First-principles data

| crystal | symmetry | theory | spin magnetisation [T] | lab value |
|---|---|---|---|---|
| HfFeCoB2 | I-4m2 | r2SCAN+SOC | 0.71 | - |
| VRuRhAl | F-43m | r2SCAN+SOC | 0.21 | - |
| Li4MnPtO6 | C2 | r2SCAN+SOC | 0.33 | - |
| Mg2CrTi3S8 | R-3m | r2SCAN+SOC | 0.25 | - |
| La2CoIn | P4/mmm | r2SCAN+SOC | 0.09 | - |
| Co2PdPt4Cu | P4mm | r2SCAN+SOC | 0.59 | - |
| Fe6GaSi | P4/mmm | r2SCAN+SOC | 1.80 | - |
| MnCo3B4 | Pm | r2SCAN+SOC | 0.42 | Co0.75Mn0.25B (alloy, Pnma): saturation moment per atom 0.2646 μB (VSM) |
| Cr2Te3 | P-31c | r2SCAN+SOC | 0.55 | net moment 0.8 μB/atom (from magnetisation measurements) |
| AlCrS3 | Cmc21 | r2SCAN+SOC | 0.36 | - |
| Cr3MnNi12 | P4/mmm | r2SCAN+SOC | 0.95 | - |
| Ni5Cu2Al | I4/mmm | r2SCAN+SOC | 0.23 | - |
| Mn2FeNi | I-4m2 | r2SCAN+SOC | 0.67 | - |
| Co2FeAl | P4/mmm | r2SCAN+SOC | 1.28 | Co2FeAl (Fm-3m): saturation magnetisation 1.23 T (bulk) |
| Sc6Fe2Zn | Immm | r2SCAN+SOC | 0.12 | - |
| CrFe2Ni6 | Fmmm | r2SCAN+SOC | 0.69 | - |
| Heusler Rh2MnPb | - | r2SCAN+SOC | 0.91 | net moment 1.03 μB/atom |
| MnFe14Ga | Cmmm | r2SCAN+SOC | 2.40 | - |
| NiPt5 | P-62m | r2SCAN+SOC | 0.39 | - |
| K5CrO4F2 | Amm2 | r2SCAN+SOC | 0.05 | - |
| Sr6Cr2RuO12 | P-1 | r2SCAN+SOC | 0.08 | - |
| Fe3Rh4Zn | Pmmm | r2SCAN+SOC | 1.50 | - |
| NbFe2Ni8 | C2/m | r2SCAN+SOC | 0.89 | - |
| Pd15PtCu4 | P4/mmm | r2SCAN+SOC | 0.10 | - |
| FeNi5Al4 | P4/mmm | r2SCAN+SOC | 0.39 | - |
| Mn3Al | I4/mmm | r2SCAN+SOC | 0.44 | - |
| Ti2CoGa3 | P63/mmc | r2SCAN+SOC | 0.37 | - |
| Ti5CrCo6 | Cmmm | r2SCAN+SOC | 0.58 | - |
| HfCoSi | Pnma | r2SCAN+SOC | 0.22 | - |
| Fe4CuZn4 | I4/mmm | r2SCAN+SOC | 1.08 | - |
| Ni12ZnSi3 | P4/mmm | r2SCAN+SOC | 0.17 | - |
| KVMo2O8 | C2/c | r2SCAN+SOC | 0.12 | - |